DFT results

crystal; symmetry; case; functional; remark; result; measured
MoNbAlC; P-6m2; -; SevenNet-l3i5 (machine-learned potential); -; "G_Hill 64.24 GPa; E_VRH 169.6 GPa; elastic tensor component C11 226.5 GPa; elastic tensor component C12 106.5 GPa; elastic tensor component C13 127.8 GPa; elastic tensor component C33 243.9 GPa"; -
Sb4S3Te3; Cm; sheet, 2 layers; PBE+D3(BJ); -; cleavage energy Ecl 0.4 J m-2; -
ScYAl2N4; R3m; -; DFT (PBEsol); without LO-TO splitting; ω_max(Γ) 706 cm⁻¹; -
monoclinic CuF2; P21/c; (001) surface, 11.7 Å film; DFT (r2SCAN); -; average DOS within approximately ±0.2 eV of the Fermi level 0.661 states/eV per atom; -
Mg2Si; Fm-3m; -1.5% biaxial strain in the (001) plane; DFT (r2SCAN); -; lowest Γ-point phonon frequency excluding acoustic modes (imaginary reported as negative) 262.0 cm⁻¹; -
Cu3CrF12; R-3c, no. 167; -; r2SCAN+U; -; "D_calc 4.42 g/cm3; formation energy ΔEcp relative to the most competing phases -1 meV atom⁻¹"; -
LaCo2Ni3; Cmmm, no. 65; -; DFT (r2SCAN); -; formation enthalpy -0.1 eV per atom; -
CaMn2C2; I4/mmm; -; DFT (r2SCAN); -; "highest magnetic moment on any atom 1.90 μB; Js 0.00 T; magnitude of the spin polarization at the Fermi level 0.0 %; energy of the lowest non-ferromagnetic order relative to the ferromagnetic state -8 meV per magnetic atom"; -
Sr3MnBi2O; P4/nmm, no. 129; -; DFT (r2SCAN); -; "highest magnetic moment on any atom 4.43 μB; Js 0.00 T; energy of the lowest non-ferromagnetic order relative to the ferromagnetic state -183 meV per magnetic atom"; -
ordered Ga0.25Al0.75As; P-43m, no. 215; -; DFT (PBEsol); -; computed smallest direct gap 1.221 eV; Ga0.25Al0.75As (alloy, F-43m): smallest direct gap = 2.42 eV (300 K, Schottky barrier photoresponse)
rock-salt AgF; -; -; DFT (r2SCAN); -; "D_calc 7.07 g/cm3; cohesion energy 3.01 eV per atom"; density = 7.076 g/cm³ (rock salt (B1)), cohesive energy = 135.5 kcal/mol (NaCl type)
D023 MgAg3; -; -; DFT (r2SCAN); -; "optical transmission window width above the lowest-energy plasmon 0.00 eV; width of the energy window where the principal components of Re ε differ in sign 0.00 eV; color coordinate L* 94; lowest plasma energy Ep over electric-field directions 6.29 eV"; -
half-Heusler LiZnN; -; pressurized to 10 GPa; PET-MAD-S 1.6 (machine-learned potential); -; "lowest Γ-point phonon frequency excluding acoustic modes (imaginary reported as negative) 388.0 cm⁻¹; orientation-averaged phonon thermal conductivity at room temperature 25.07 W/m-K; mean κ_lat of the monoisotopic crystal at room temperature 32.55 W/m-K"; -
Ba2Ag4PbS5; R-3m; -; hybrid DFT (HSE06); -; magnetization M 0.0 μB/atom; -
GaI; Fm-3m, no. 225; -; hybrid DFT (HSE06); -; computed E_gap 1.9 eV; -
zinc-blende BP; F-43m, no. 216; biaxially strained by -0.75% in the (110) plane; HSE06@PBE; -; computed E_gap 1.9 eV; unstrained BP (adamantine, F-43m): band gap = 2.0 eV (300 K)
CdSiSeTe2; -; sheet, two layers, turned 180°, Te over Se; DFT (LDA); doubtful; average DOS within approximately ±0.2 eV of the Fermi level 0.390 states/eV per atom; -
hcp Re; -; biaxially strained by -1.2% in the (0001) plane; DFT (PBE); -; mean atomic volume 15 Å^3/atom; unstrained Re (P63/mmc): volume = 14.71 Å³/atom (diffraction)
CuThNTe; P4/nmm, no. 129; -; hybrid DFT (HSE06); -; computed lowest direct bandgap 1.84 eV; -
B2AsSb; P-4m2; -; DFT (PBEsol); -; compression modulus 120 GPa; -
Cs3LiPb4; Cmcm; -; DFT (r2SCAN); -; mean atomic volume 48 Å^3/atom; -
Cu3PBi; Pmm2, no. 25; -; DFT (PBEsol); -; "D_calc 8.117 g/cm3; mean NN distance 2.382 Å; a-axis lattice constant 3.263 Å; unit-cell edge length b 3.860 Å; length of lattice vector c 6.995 Å; mean distance between the bismuth site and the 6 closest atoms 2.773 Å"; -
VCoP2; P-3m1, no. 164; -; DFT (r2SCAN); -; magnetization M 0.0 μB/atom; -
Fe(SO4)F; C2/c, no. 15; -; r2SCAN+U+rVV10; -; mean atomic volume 12 Å^3/atom; -